Lattice constant c, by material and method

KZn2BO3Br2 (R32): calculated: HSE 28.75 Å; r²SCAN 28.36 Å | measured: 28.199 Å (293 K, X-ray diffraction)
DyH3 (P63/mmc): calculated: GGA-PBEsol 6.482 Å | measured: 6.615 Å (hexagonal, 298 K)
ThAg2 (P6/mmm): calculated: r²SCAN 3.339 Å | measured: 3.354 Å (diffraction)
Be2Nd2SiO7 (P-421m): calculated: GGA-PBEsol 4.834 Å | measured: 4.862 Å (295 K, powder X-ray diffraction)
SmBi2O4Br (P4/mmm): calculated: GGA-PBEsol 9.162 Å | measured: 9.194 Å (diffraction)
Ti3Cu4 (I4/mmm): calculated: GGA-PBEsol 19.59 Å; r²SCAN 19.79 Å | measured: 19.964 Å (Ti3Cu4 type); 19.94 Å (tetragonal)
Na2NbF6 (P42/mnm): calculated: r²SCAN 10.23 Å | measured: 10.277 Å (diffraction)
KLiS (P4/nmm): calculated: HSE 6.968 Å; GGA-PBEsol 6.911 Å | measured: 6.962 Å (X-ray diffraction)
nordenskiöldine (CaB2SnO6): calculated: GGA-PBEsol 16.06 Å; GGA-PBE 16.35 Å; r²SCAN 16.11 Å | measured: 15.95 Å
ScPo (P63/mmc): calculated: r²SCAN 7.77 Å | measured: 6.92 Å (diffraction)
Sr2NI (R-3m): calculated: HSE 23.3 Å; GGA-PBEsol 23.07 Å; GGA-PBE 23.48 Å | measured: 23.114 Å (powder diffraction); 23.055 Å (150 K, diffraction)
La4Ni3O10 (I4/mmm): calculated: GGA-PBEsol 27.44 Å; PBE+U 28 Å | measured: 27.942 Å (single crystal, 301.15 K, single-crystal X-ray diffraction)
NaErS2 (R-3m): calculated: DFT-LDA 19.25 Å | measured: 19.98 Å
ThGa2 (P6/mmm): calculated: GGA-PBEsol 4.192 Å; r²SCAN 4.286 Å | measured: 4.253 Å (diffraction)
TiMo2AlC2 (P63/mmc): calculated: r²SCAN 18.74 Å | measured: 18.661 Å (powder XRD)
hexagonal α-Al2S3: calculated: GGA-PBE 17.32 Å | measured: 17.83 Å (single crystal, X-ray diffraction)